DFT results

r2SCAN run on Si (space group C2/m) finished: V/N = 20.9 Å³ per atom [experimental value: Si (Fd-3m): volume = 20.02 Å³/atom (298 K, diffraction)]
r2SCAN run on cubic LiNi3 (space group Pm-3m) finished: V/N = 10.5 Å³ per atom
r²SCAN+rVV10 run on tetragonal SrPd2Ge2 (space group I4/mmm) finished: V/N = 19.6 Å³ per atom
r²SCAN+D3(BJ) run on monoclinic perfluoropentacene (space group C2/m), under 4 GPa finished: V/N = 10.4 Å³ per atom [experimental value: C22F14 (C2/m) at ambient pressure: volume = 12.50 Å³/atom (diffraction)]
EAM (force field) run on Co3Al (space group Fm-3m) finished: V/N = 12.0 Å³ per atom
r2SCAN run on rhombohedral Cu2MnCr3Se8 (space group R-3m) finished: V/N = 20.0 Å³ per atom
r2SCAN run on V4MoSn (space group Cmmm) finished: V/N = 14.9 Å³ per atom
r2SCAN run on orthorhombic SrPtIn (space group Pnma) finished: V/N = 24.5 Å³ per atom
r2SCAN run on AuSnNb2S4 (space group P-3m1) finished: V/N = 20.0 Å³ per atom
EAM (force field) run on Co2FeAl (space group Fm-3m), -3.6% uniaxial strain along [001] finished: V/N = 12.1 Å³ per atom
r2SCAN run on tetragonal ScCrPt6 (space group P4/mmm) finished: V/N = 15.3 Å³ per atom
CHGNet 0.3.0 (machine-learned potential) run on monoclinic K4InBrCl4 (space group Cm), under biaxial strain of -1.2% in the (001) plane finished: V/N = 33.3 Å³ per atom
BEEF-vdW run on orthorhombic ScNi4In (space group Cmmm) finished: V/N = 15.0 Å³ per atom
SevenNet-0 (machine-learned potential) run on La4Ga2Al (space group R-3m) finished: V/N = 30.5 Å³ per atom
r2SCAN run on FeIrAs4 (space group P2/m) finished: V/N = 16.4 Å³ per atom
r2SCAN run on tetragonal Pd6Au2Al (space group P42/mnm) finished: V/N = 15.3 Å³ per atom
r2SCAN run on tetragonal YMgIn2 (space group I-42m) finished: V/N = 25.1 Å³ per atom
r2SCAN run on monoclinic calcium cyanamide (space group P21/c) finished: V/N = 14.1 Å³ per atom [experimental value: CaCN2 (R-3m): volume = 14.54 Å³/atom (diffraction)]
PBEsol run on tetragonal Cs2MnF2Cl4 (space group I4/mmm) finished: V/N = 26.8 Å³ per atom
PET-OMAD-S (machine-learned potential) run on orthorhombic TaMoPt2 (space group Cmmm) finished: V/N = 15.3 Å³ per atom
r²SCAN+SOC run on tetragonal HfPdCuSn2 (space group I-4m2) finished: V/N = 19.2 Å³ per atom
r2SCAN run on monoclinic CsRbAuP (space group P21/m) finished: V/N = 33.3 Å³ per atom
PET-OMat-S (machine-learned potential) run on cubic palladium diphosphide (space group Pa-3) finished: V/N = 15.9 Å³ per atom
PBEsol run on cubic ZrCo2Zn (space group Fm-3m) finished: V/N = 13.1 Å³ per atom